Crystal & Symmetry & Case & Functional & Remark & Result & expt. \\
\hline
D022 Al₃Nb & - & - & r²SCAN & - & entropy (298.15 K) 86.80 J/(mol K) & - \\
Si₄VW & C2/m, #12 & - & r²SCAN & - & E above hull 27 meV per atom; energy of cohesion 5.58 eV/atom; D(EF) 0.31 per eV per atom; γ_band 4.38 mJ/(mol K²); mass density 7.39 g/cm^3; ΔHf (incl. SOC) -0.351 eV/atom & - \\
Y2Al & P63/mmc & - & r²SCAN & - & E above hull 14 meV per atom; energy of cohesion 4.27 eV/atom; D(EF) 1.05 per eV per atom; γ_band 7.44 mJ/(mol K²); mass density 4.25 g/cm^3 & Y2Al (Pnma): density = 4.344 g/cm³ (X-ray density) \\
Ag₂La₈NRu & P-1, #2 & - & r²SCAN & - & E above hull 69 meV per atom; energy of cohesion 4.42 eV/atom; D(EF) 0.94 per eV per atom; γ_band 26.5 mJ/(mol K²); mass density 6.64 g/cm^3 & - \\
Bi₂Ca₂CsRb & P4mm, #99 & - & r²SCAN+rVV10 & - & lattice vibrational entropy at 50 K 75.0 J/(mol K); lattice vibrational entropy at 100 K 151.2 J/(mol K); lattice vibrational entropy at 200 K 245.4 J/(mol K); lattice vibrational entropy at 298 K 303.0 J/(mol K); lattice vibrational entropy at 600 K 406.8 J/(mol K); lattice vibrational entropy at 1000 K 483.0 J/(mol K) & - \\
GeHf₂O₈Zr & I-42m, #121 & - & r²SCAN, harmonic & - & ω_upper/ω_lower of the lowest phonon gap (r2SCAN, 1 if none) 1; zero-point energy (r2SCAN) 72.2 meV per atom; vibrational entropy S_vib at 298 K (r2SCAN) 218 J/(mol K) & - \\
PdS₆TaY₂ & P2₁/c, #14 & - & PET-MAD, harmonic, on a structure that the potential relaxed and DFT didn't & - & first phononic band gap edge ratio from a machine-learned interatomic potential (upper/lower, 1 when there is no gap) 1.12; zero-point vibrational energy (ZPVE) from a machine-learning interatomic potential 35.2 meV per atom; S_vib (298 K, MLIP) 323 J/(mol K) & - \\
Zn3In2Ga4 & Fmmm & - & r²SCAN & - & E above hull 125 meV per atom; energy of cohesion 2.16 eV/atom; D(EF) 0.34 per eV per atom; γ_band 7.11 mJ/(mol K²); mass density 6.81 g/cm^3 & - \\
Bi₄Th₃ & I-43d, #220 & - & r²SCAN+rVV10 & - & molar heat capacity at constant volume at 50 K 107.1 J/(mol K); molar heat capacity at constant volume at 100 K 152.6 J/(mol K); molar heat capacity at constant volume at 200 K 168.7 J/(mol K); molar heat capacity at constant volume at 298 K 172.2 J/(mol K); molar heat capacity at constant volume at 600 K 173.6 J/(mol K); molar heat capacity at constant volume at 1000 K 174.3 J/(mol K) & - \\
a-Si-C-H-N (20 at.% C, 8 at.% H and 8 at.% N, balance Si, ρ = 2.433 g/cm³) & - & - & r²SCAN+rVV10 & a learned potential made the glass & vibrational entropy at 300 K 1.67 k_B per atom; zero-point vibrational energy (ZPVE) 93.8 meV per atom & - \\
CuNi₆Rh₅ & Cmmm, #65 & - & r²SCAN & - & E above hull 33 meV per atom; energy of cohesion 4.89 eV/atom; D(EF) 0.79 per eV per atom; γ_band 22.4 mJ/(mol K²); mass density 10.53 g/cm^3 & - \\
Al₅N₆Sc & P31m, #157 & - & r²SCAN & - & lowest zone-center optical phonon frequency (negative if imaginary) 233.4 cm^-1; average linear CTE at 300 K 3.042 ×10⁻⁶ K⁻¹; Grüneisen γ(300 K) 0.764; isobaric heat capacity Cp at T = 300 K 187.4 J/(mol K); entropy (298.15 K) 130.3 J/(mol K) & - \\
Al₄AuPd₃Sr₂ & P-4m2, #115 & - & r²SCAN & - & E above hull 66 meV per atom; energy of cohesion 4.10 eV/atom; D(EF) 0.51 per eV per atom; γ_band 12.0 mJ/(mol K²); mass density 6.51 g/cm^3; ΔHf (incl. SOC) -0.739 eV/atom & - \\
C15 GdMg₂ & - & - & r²SCAN & - & E above hull 0.0 meV per atom; energy of cohesion 2.59 eV/atom; D(EF) 0.74 per eV per atom; γ_band 5.22 mJ/(mol K²); mass density 4.30 g/cm^3 & - \\
TiPtAl5 & P4/mmm & - & PBEsol & - & lowest zone-center optical phonon frequency (negative if imaginary) 128.0 cm^-1; average linear CTE at 300 K 10.55 ×10⁻⁶ K⁻¹; Grüneisen γ(300 K) 1.652; isobaric heat capacity Cp at T = 300 K 161.21 J/(mol K); entropy (298.15 K) 187.32 J/(mol K) & - \\
Cu2FeO4 & I41/amd & - & r²SCAN+U & - & E above hull 65 meV per atom; D(EF) 0.44 per eV per atom; γ_band 7.28 mJ/(mol K²); mass density 5.32 g/cm^3 & - \\
Si₄TaV & P4/mmm, #123 & superlattice, 1/1 stacking & PBEsol+DMFT & - & linear specific heat coefficient γ 5.142 mJ/(mol K²) & - \\
HfZr5VSb2 & Amm2 & - & PBEsol+DMFT & - & linear specific heat coefficient γ 16.425 mJ/(mol K²) & - \\
FeNiSe₄ & C2/m, #12 & atomically thin sheet, 2 layers thick & PBEsol+DMFT & - & linear specific heat coefficient γ 43.818 mJ/(mol K²) & - \\
tetragonal Ge₂O₇Y₂ & - & - & r²SCAN & - & V(300 K) 13.19 A^3/atom; density at 300 K 4.98 g/cm^3; static bulk modulus 148 GPa; bulk modulus K at T = 0 K 145 GPa; bulk modulus K at T = 300 K 144 GPa; isobaric heat capacity at 300 K 207 J/(mol K) & volume = 13.01 Å³/atom (295 K, diffraction) \\
O₁₂S₃TiZn & R3c, #161 & - & r²SCAN & - & lattice vibrational entropy at 50 K 26 J/(mol K); lattice vibrational entropy at 100 K 85 J/(mol K); lattice vibrational entropy at 200 K 201 J/(mol K); lattice vibrational entropy at 298 K 298 J/(mol K); lattice vibrational entropy at 600 K 520 J/(mol K); lattice vibrational entropy at 1000 K 714 J/(mol K) & - \\
IrLa₂Y & Pnma, #62 & - & r²SCAN & - & E above hull 29 meV per atom; energy of cohesion 5.31 eV/atom; D(EF) 0.90 per eV per atom; γ_band 8.44 mJ/(mol K²); mass density 7.63 g/cm^3; ΔHf (incl. SOC) -0.521 eV/atom & - \\
Rb2AgNiF6 & Fm-3m & - & PBEsol+DMFT & - & linear specific heat coefficient γ 45.90 mJ/(mol K²) & - \\
Ti4VFe5 & P4/mmm & - & r²SCAN & - & E above hull 20 meV per atom; energy of cohesion 4.86 eV/atom; D(EF) 0.58 per eV per atom; γ_band 13.6 mJ/(mol K²); mass density 6.50 g/cm^3 & - \\
Ta3RuB7 & Cmcm & - & r²SCAN & - & E above hull 113 meV per atom; energy of cohesion 7.25 eV/atom; D(EF) 0.21 per eV per atom; γ_band 5.4 mJ/(mol K²); mass density 11.57 g/cm^3; ΔHf (incl. SOC) -0.558 eV/atom & - \\
Co₂Mg₂Y & I4/mmm, #139 & - & PBEsol+DMFT & - & linear specific heat coefficient γ 54.40 mJ/(mol K²) & - \\
amorphous Al85Sc15 oxynitride with 50% N & - & - & r²SCAN+rVV10 & a learned potential made the glass & vibrational entropy at 300 K 1.58 k_B per atom; zero-point vibrational energy (ZPVE) 89.8 meV per atom & - \\
AgNa₂Sb & Cmcm, #63 & - & r²SCAN+rVV10 & - & lattice vibrational entropy at 50 K 28.8 J/(mol K); lattice vibrational entropy at 100 K 72.8 J/(mol K); lattice vibrational entropy at 200 K 133.2 J/(mol K); lattice vibrational entropy at 298 K 171.6 J/(mol K); lattice vibrational entropy at 600 K 240.0 J/(mol K); lattice vibrational entropy at 1000 K 290.8 J/(mol K) & - \\
Sr6Pd2Cu & C2/m & - & r²SCAN+rVV10 & - & E above hull 85 meV per atom; energy of cohesion 2.97 eV/atom; D(EF) 0.55 per eV per atom; γ_band 11.70 mJ/(mol K²); mass density 3.80 g/cm^3 & - \\
CuGa₅Se₈ & P-42m, #111 & - & r²SCAN & - & lattice vibrational entropy at 50 K 66 J/(mol K); lattice vibrational entropy at 100 K 185 J/(mol K); lattice vibrational entropy at 200 K 374 J/(mol K); lattice vibrational entropy at 298 K 503 J/(mol K); lattice vibrational entropy at 600 K 739 J/(mol K); lattice vibrational entropy at 1000 K 916 J/(mol K) & - \\
CuNbSi & Pnma, #62 & - & r²SCAN & - & E above hull 23 meV per atom; energy of cohesion 5.50 eV/atom; D(EF) 0.11 per eV per atom; γ_band 0.81 mJ/(mol K²); mass density 7.33 g/cm^3 & - \\
PtSc₂Zn & Fm-3m, #225 & - & r²SCAN & - & E above hull 0.0 meV per atom; energy of cohesion 4.69 eV/atom; D(EF) 0.50 per eV per atom; γ_band 4.72 mJ/(mol K²); mass density 8.11 g/cm^3; ΔHf (incl. SOC) -0.887 eV/atom & - \\